DFT results

Formula & Symmetry & System & Theory & Result & measured \\
\hline
wurtzite ZnS & - & - & DFT-PBEsol & lowest optical phonon frequency at Γ (imaginary shown as negative) 68.95 1/cm; direction-averaged CLTE at room temperature 6.502 10⁻⁶/K; basal-plane linear expansion coefficient α_⊥ at room temperature 6.879 10⁻⁶/K; α_c at room temperature 5.747 10⁻⁶/K; Grüneisen parameter at room temperature 0.792; constant-pressure heat capacity at room temperature 45.20 J/(mol K) & linear thermal expansion coefficient = 6.2 10⁻⁶/K (wurtzite 2H, 298 K, average coefficient); ZnS (phase not stated): Grüneisen parameter = 0.63 (298 K); ZnS (sphalerite, F-43m): heat capacity = 46.8 J/(mol K) (298 K) \\
L21 ScAu2Al & - & - & DFT-PBEsol & lowest optical phonon frequency at Γ (imaginary shown as negative) 68.81 1/cm; direction-averaged CLTE at room temperature 15.05 10⁻⁶/K; Grüneisen parameter at room temperature 2.564; constant-pressure heat capacity at room temperature 99.64 J/(mol K); standard entropy at 298.15 K 173.92 J/(mol K) & - \\
In2S3 & R-3c & - & PET-OMAD-S (machine-learned potential) & lowest optical phonon frequency at Γ (imaginary shown as negative) 59.69 1/cm; direction-averaged CLTE at room temperature 9.885 10⁻⁶/K; Grüneisen parameter at room temperature 1.302; constant-pressure heat capacity at room temperature 116.80 J/(mol K); standard entropy at 298.15 K 163.80 J/(mol K) & In2S3 (I41/amd): heat capacity = 118 J/(mol K) (298.15 K, evaluated compilation), standard entropy = 163.6 J/(mol K) (298.15 K); In2S3 (tetragonal beta, ordered-vacancy defect spinel, I41/amd): linear thermal expansion coefficient = 11.7 10⁻⁶/K (in the basal plane, 309 to 704 K, temperature-dependent synchrotron powder XRD) \\
CaScGeH & P-6m2 & - & PET-OMAD-S (machine-learned potential) & lowest optical phonon frequency at Γ (imaginary shown as negative) 94.10 1/cm; direction-averaged CLTE at room temperature 2.504 10⁻⁶/K; Grüneisen parameter at room temperature 0.227; constant-pressure heat capacity at room temperature 80.92 J/(mol K); standard entropy at 298.15 K 106.92 J/(mol K) & - \\
Heusler HfPd2Al & Fm-3m & at 8 GPa & DFT-PBEsol & lowest optical phonon frequency at Γ (imaginary shown as negative) 96.31 1/cm; direction-averaged CLTE at room temperature 8.810 10⁻⁶/K; Grüneisen parameter at room temperature 2.132; constant-pressure heat capacity at room temperature 97.80 J/(mol K); standard entropy at 298.15 K 155.60 J/(mol K) & HfPd2Al (cubic Heusler, Fm-3m) at ambient pressure: linear thermal expansion coefficient = 14 10⁻⁶/K (293 to 723 K, high-temperature powder x-ray diffraction) \\
YVO4 & I41/amd & - & PET-OMAD-S (machine-learned potential) & lowest optical phonon frequency at Γ (imaginary shown as negative) 102.3 1/cm; direction-averaged CLTE at room temperature 4.078 10⁻⁶/K; Grüneisen parameter at room temperature 0.681; constant-pressure heat capacity at room temperature 112.26 J/(mol K); standard entropy at 298.15 K 116.16 J/(mol K) & linear thermal expansion coefficient = 7.3 10⁻⁶/K, heat capacity = 104 J/(mol K) (single crystal, 300 K) \\
A15 V3Si & Pm-3n & - & PET-OMAD-S (machine-learned potential) & lowest optical phonon frequency at Γ (imaginary shown as negative) 187.4 1/cm; direction-averaged CLTE at room temperature 8.451 10⁻⁶/K; Grüneisen parameter at room temperature 1.626; constant-pressure heat capacity at room temperature 89.72 J/(mol K); standard entropy at 298.15 K 94.00 J/(mol K) & linear thermal expansion coefficient = 7.5 10⁻⁶/K (single crystal, 295 K), heat capacity = 91.38 J/(mol K) (polycrystal, 298.15 K, about 99% pure, 1% V5Si3), standard entropy = 101.46 J/(mol K) (298 K) \\
ordered InP0.5Sb0.5 & P-4m2 & - & PET-OMAD-S (machine-learned potential) & lowest optical phonon frequency at Γ (imaginary shown as negative) 49.19 1/cm; direction-averaged CLTE at room temperature 6.644 10⁻⁶/K; Grüneisen parameter at room temperature 0.776; constant-pressure heat capacity at room temperature 47.28 J/(mol K); standard entropy at 298.15 K 77.72 J/(mol K) & - \\
Hf2Ge & I4/mcm & - & DFT-PBEsol & lowest optical phonon frequency at Γ (imaginary shown as negative) 94.69 1/cm; direction-averaged CLTE at room temperature 7.587 10⁻⁶/K; basal-plane linear expansion coefficient α_⊥ at room temperature 6.692 10⁻⁶/K; α_c at room temperature 9.378 10⁻⁶/K; Grüneisen parameter at room temperature 1.540; constant-pressure heat capacity at room temperature 73.02 J/(mol K) & - \\
anatase TiO2 & - & at 5 GPa & DFT-PBEsol & lowest optical phonon frequency at Γ (imaginary shown as negative) 151.1 1/cm; direction-averaged CLTE at room temperature 4.033 10⁻⁶/K; Grüneisen parameter at room temperature 0.831; constant-pressure heat capacity at room temperature 55.20 J/(mol K); standard entropy at 298.15 K 50.55 J/(mol K) & TiO2 (I41/amd) at ambient pressure: linear thermal expansion coefficient = 5.78 10⁻⁶/K (298.15 K, synchrotron powder X-ray diffraction); TiO2 (anatase, I41/amd) at ambient pressure: heat capacity = 55.3 J/(mol K) (298.15 K), standard entropy = 50 J/(mol K) (298.15 K); TiO2 (rutile, P42/mnm) at ambient pressure: Grüneisen parameter = 1.65 (293 K) \\
fluorite-type PtSn2 & Fm-3m & - & DFT-PBEsol & lowest optical phonon frequency at Γ (imaginary shown as negative) 130.4 1/cm; direction-averaged CLTE at room temperature 11.69 10⁻⁶/K; Grüneisen parameter at room temperature 2.050; constant-pressure heat capacity at room temperature 75.21 J/(mol K); standard entropy at 298.15 K 128.85 J/(mol K) & - \\
Heusler LuPd2Sn & - & - & DFT-PBEsol & lowest optical phonon frequency at Γ (imaginary shown as negative) 78.48 1/cm; direction-averaged CLTE at room temperature 15.95 10⁻⁶/K; Grüneisen parameter at room temperature 2.814; constant-pressure heat capacity at room temperature 102.84 J/(mol K); standard entropy at 298.15 K 183.88 J/(mol K) & - \\